First-principles data

Calculations on Co4ScZrSi4 [Cmmm, #65] with PBEsol yield a polycrystalline longitudinal elastic wave velocity vl of 7.338 km s⁻¹, a vt (polycrystal) of 4.184 km s⁻¹ and an elastic Debye temperature θD of 585.9 K. Calculations on orthorhombic NiMnGe with r2SCAN yield an atomic volume of 13.2 Å3/atom. With PBEsol, we obtain for wurtzite ZnS a bulk modulus B0 of 79 GPa. In the lab, it shows a bulk modulus of 76 GPa (single crystal). Calculations on a sheet of TaSe2 [P63/mmc] (2 layers) with r2SCAN+D3(BJ)-ATM+SOC (remark: doubtful: it includes the strain energy of another functional's geometry) yield an energy of cleavage of 0.31 J/m2. With r2SCAN, we obtain for Zr3LiN4 [Pm-3m, #221] a ρ(300 K) of 20.8 μΩ·cm. Calculations on Cd2Cu5O8 [Immm, #71] with r2SCAN yield an E_form of -0.77 eV/atom. With derived from perturbation theory for the dielectric response (r2SCAN), we obtain for ZrNb2O6F2 [Cm] a largest principal refractive index of 2.36 and a largest principal value of Z*(Zr) of 7.41 e. Calculations on B27-TiB with PET-OMAD-S (machine-learned potential) yield a bulk modulus B0 of 186 GPa. With r2SCAN, we obtain for WRuCuAl5 [P4/mmm] (remark: without LO-TO splitting) a highest-frequency Γ mode without LO–TO splitting of 395 cm^-1. With PBEsol, we obtain for hexagonal Li3P [P63/mmc] (+2% biaxial strain in the (0001) plane) a unit-cell parameter a of 4.285 Å, a unit-cell edge length c of 7.496 Å, a calculated density of 1.443 g/cc, an average nearest-neighbor distance ⟨dNN⟩ of 2.486 Å, a minimum distance from P to its nearest neighbors of 2.474 Å and a longest P bond length in the first coordination shell of 2.772 Å. When unstrained Li3P (Na3As type, P63/mmc) is measured, a = 4.273, c = 7.594 Å and the density is 1.43 g/cm³ (298 K). With r2SCAN, we obtain for Cs2SnF6 [P-3m1] an atomic volume of 19.2 Å3/atom. With r2SCAN, we obtain for MnCo [R-3m] an atomic volume of 12.2 Å3/atom. With HSE06, we obtain for CdGeP2 chalcopyrite a calculated direct band gap of 1.75 eV. In the lab, CdGeP2 (I-42d) shows a band gap of 1.8 eV (0 K). With r2SCAN, we obtain for In3Pt3Mg3Nd [P-6m2, #187] a calculated density of 9.08 g/cc and a DOS at the Fermi level of 0.394 per eV per atom. With r2SCAN, we obtain for AgCo3 [P63/mmc, #194] a maximum spin magnetic moment on a single atom of 2.021 μ_B. With r2SCAN+rVV10, we obtain for HgBO2 [C2, #5] a magnetic moment per atom of 0.00 μ_B/atom. Calculations on Sc2LiO3 [Immm, #71] with r2SCAN yield a calculated density of 3.91 g/cc, a cohesive energy per atom of 6.23 eV/atom and a DOS at the Fermi level of 0.255 per eV per atom. Calculations on zinc-blende GaP [F-43m] (-1.5% biaxial strain in the (001) plane) with rSCAN yield a direction-averaged hole mass mh (harmonic mean) of 0.228 m₀, a strain energy per atom of 4.541 meV atom⁻¹ and a mean in-plane stress σ∥ (positive = tensile) of -2.376 GPa. When unstrained GaP (cubic, F-43m) is measured, the hole mass is 0.6 m_e. Calculations on BSO4F [Cc] with HSE06 yield a calculated direct band gap of 8.94 eV. Calculations on a 700 nm layer of Ga17In19N36 (doping concentration 1E18/cm³) with calcium impurities with VASP (HSE06 on PBE+U geometries) yield an energy level above the valence-band maximum (VBM) of 0.5157 eV, a log₁₀ of the Shockley-Read-Hall (SRH) carrier lifetime of -9.27 s, an open-circuit voltage (VOC) of 1.13 V and a dark current density (log10) of -18.2 A/cm². Calculations on Ir2OsZr4Cl2 [P-4m2, #115] with PBE yield a calculated density of 8.75 g/cc, an E_hull (compound itself excluded from the hull) of 95 meV atom⁻¹, a cohesive energy per atom of 6.63 eV/atom and a DOS at the Fermi level of 0.52 per eV per atom. With r2SCAN, we obtain for BaNbO2N [Pmc21] a magnetic moment per atom of 0.00 μ_B/atom. With r2SCAN+rVV10, we obtain for BeBaI4 [P4/nbm, #125] a magnetic moment per atom of 0.00 μ_B/atom. Calculations on shandite-type Ni3Sn2S2 [R-3m] with PBEsol yield a DOS within ~0.2 eV of EF of 0.508 states/eV per atom.